At the r²SCAN level, AlB2-type CrB2 (space group P6/mmm) shows a DOS near EF (about ±0.2 eV) of 0.401 states/eV per atom, an average Fermi velocity of 3.211 10⁵ m/s, a spin polarization P close to the Fermi level of 68.60 % and a largest single-site spin moment (m_max) of 2.080 μ_B. As measured, it has an ordered moment of 0.5 μB (hexagonal C32 (AlB2-type), single crystal, for Cr, neutron scattering).
According to MACE-MPA-0 (machine-learned potential), ordered Y2Si2.5Ge0.5 (space group C2/m) has a volume of 20.4 Å^3/atom.
According to r2SCAN+rVV10, C4H5GdN2O7S (space group P2_1/c) has an oxygen 2p occupation number per atom of 4.8, an occupied O 2p band center relative to the valence band maximum of -3.67 eV, a nitrogen 2p occupation number per atom of 3.6, an occupied N 2p band center relative to the valence band maximum of -5.16 eV, a hydrogen 1s occupation number per atom of 0.5 and an occupied H 1s band center relative to the valence band maximum of -7.36 eV.
According to r²SCAN, Y2PtAg (space group Pmc2_1) has a width of the energy range where the principal components of Re ε differ in sign of 0.00 eV and an average interband dielectric loss factor ε″ over the 800–2500 nm band of 40.
According to r2SCAN + spin-orbit coupling, Pb3O4 (space group P42/mbc) has a S (undoped, τ ∝ 1/DOS, 900 K) of -816 μV K⁻¹.
According to r2SCAN+rVV10, Yb(OH)2Cl (space group P21/m) has a ratio of bulk to shear moduli (K/G) of 1.85, a compressional wave velocity of 4.28 km/s, a transverse speed of sound of 2.40 km/s, an average elastic wave velocity vm of 2.67 km/s, a Debye temperature of 354 K and a theoretical minimum κL of 1.0 W m-1 K-1.
According to r²SCAN, ScMnNiGe2 (space group I-4m2) has a scandium electric field gradient (Vzz) of -0.20 ×10²¹ V/m², an EFG asymmetry (Sc) of 0.87, a magnitude of CQ(Sc) of 1.06 MHz, a highest ν_NQR(Sc) of 0.209 MHz, a manganese electric field gradient (Vzz) of -0.50 ×10²¹ V/m² and an EFG asymmetry (Mn) of 0.72.
According to HSE06, a random alloy of GaSe0.104S0.896 (space group P63/mmc) has a calculated energy gap of 2.29 eV.
According to HSE06, FeGaO4 (space group I4_1md) (+1.6% biaxial strain in the (001) plane, other dimensions held) has a magnetization M of 0.00 μB/atom.
At the r2SCAN+rVV10 with HSE06 band edges level, SrTe(100) covered by Y2MoO6(100) shows a band offset VBM(Y2MoO6) − VBM(SrTe) of -2.08 eV and a band offset CBM(Y2MoO6) − CBM(SrTe) of -0.946 eV.
According to LDA, C3H5N9 (space group P-1) (at 3 GPa) (remark: doubtful) has a reciprocal of the direction-averaged inverse hole effective mass of 4.517 m0.
At the r2SCAN+U level, KCu(HSeO3)2Cl (space group P2/c) shows a potassium 3p occupation number per atom of 6.0, an occupied K 3p band center relative to the valence band maximum of -11.29 eV, a copper 3d occupation number per atom of 9.2, an occupied Cu 3d band center relative to the valence band maximum of -3.37 eV, a hydrogen 1s occupation number per atom of 0.3 and an occupied H 1s band center relative to the valence band maximum of -6.97 eV.
According to a dielectric-dependent hybrid + spin-orbit coupling, the Ba0.5Sr0.5HfO3/SrZrO3 heterojunction, coherently strained to (001)-oriented LaIn0.5Y0.5O3 has a band offset VBM(Ba0.5Sr0.5HfO3) − VBM(SrZrO3) of 0.075 eV, a calculated bandgap of Ba0.5Sr0.5HfO3 of 5.946 eV and a calculated bandgap of SrZrO3 of 5.823 eV.
At the r2SCAN with HSE06 band edges level, a Mn_Pt center in BaLa2PtO5 (space group P4/mbm) shows a number of unpaired electrons in the +1 charge state of 4 and a number of unpaired electrons in the 0 charge state of 3.
According to TASK, Cs2P2S6 (space group Immm) has a calculated Eg^dir − Eg (TASK) of 0.00 eV.
At the r²SCAN level, Cu2PdGa (space group P4/mmm) shows a gallium 4p occupation number per atom of 2.4 and an occupied Ga 4p band center relative to the Fermi level of -4.31 eV.
According to r²SCAN, YBiO3 (space group C2/m) has an yttrium 4d occupation number per atom of 1.2, an occupied Y 4d band center relative to the valence band maximum of -2.93 eV, a bismuth 6s occupation number per atom of 1.7, an occupied Bi 6s band center relative to the valence band maximum of -8.40 eV, a bismuth 6p occupation number per atom of 1.4 and an occupied Bi 6p band center relative to the valence band maximum of -3.49 eV.
According to r2SCAN+rVV10, C8H3Cl2CuNO4 (space group P2_1/c) has an elastic constant C11 of 219 GPa, an elastic constant C12 of 6.4 GPa, an elastic constant C13 of 6.3 GPa, an elastic constant C22 of 26.8 GPa, an elastic constant C23 of 10.7 GPa and an elastic constant C33 of 18.3 GPa.
According to HSE06, Nb vacancy in Ba2LaNbO6 (space group C2/m) has a (3-/5-) charge transition level above the VBM of 2.38 eV and a (3-/5-) charge transition level below the CBM of 2.21 eV.
According to r2SCAN+rVV10, CuNb2Se4S2 (space group C2/m) has an occupied S 3p band center relative to the Fermi level of -3.70 eV.
At the r2SCAN+rVV10 level, Ge48Sb14Se27Te11 glass (remark: a learned potential made the glass) shows a volumetric mass density of 5.213 g cm⁻³, a Young's modulus (Y) of 34.410 GPa, a ⟨CN⟩ of 3.177, a mean bond length of 2.572 angstrom and an E_form of -0.004 eV/atom.
At the r2SCAN+rVV10 level, C6H4BrCu2N5 (space group Cc) shows a ΔEf of 0.06 eV/atom.
According to r²SCAN, Sr2Cu3Ga (space group Fmmm) has an interband ε2 at 3 eV of 5.6 and an interband ε2 at 5 eV of 2.7.
According to r²SCAN, RbRh(SeO4)2 (space group R-3) has an ab-plane hole mass of 17 m0.
At the r2SCAN+rVV10 level, La2O3-ZrO2-Ta2O5 glass (37.9 mol% La2O3 and 5 mol% Ta2O5, balance ZrO2) (remark: a learned potential made the glass) shows a density d of 6.09 g cm⁻³.
According to HSE06, RbTl3Cl4 (space group Cmmm) has a calculated direct band gap of 3.41 eV, a bandgap calculated with spin–orbit coupling (SOC) of 3.11 eV and a calculated minimum vertical band gap in the presence of SOC of 3.11 eV.
According to PET-OMat-S (machine-learned potential), K2InBiI6 (space group R3) has a K0 of 11 GPa.
According to r²SCAN, SmRhZn (space group Pnma) has an elastic constant C11 of 144 GPa, an elastic constant C12 of 86.3 GPa, an elastic constant C13 of 69.4 GPa, an elastic constant C22 of 130 GPa, an elastic constant C23 of 100 GPa and an elastic constant C33 of 154 GPa.
At the r²SCAN level, the (110) surface of Cr3B2 (space group P4/mbm) (top layer B, then Cr2B2) shows a WF of 5.33 eV.
At the r²SCAN level, Ta3Ru4Ga (space group P4/mmm) shows an average partial charge on tantalum by Bader partitioning of 1.26 e, an average partial charge on ruthenium by Bader partitioning of -1.03 e and an average partial charge on gallium by Bader partitioning of 0.36 e.
At the r²SCAN level, delafossite CuRhO2 shows a Δa/a (%) per 1% ΔV/V of 0.47 and a Δc/c (%) per 1% ΔV/V of 0.06.
At the r²SCAN level, TiCoAs (space group Pnma) shows an average partial charge on titanium by Bader partitioning of 1.40 e, an average partial charge on cobalt by Bader partitioning of -0.28 e and an average partial charge on arsenic by Bader partitioning of -1.13 e.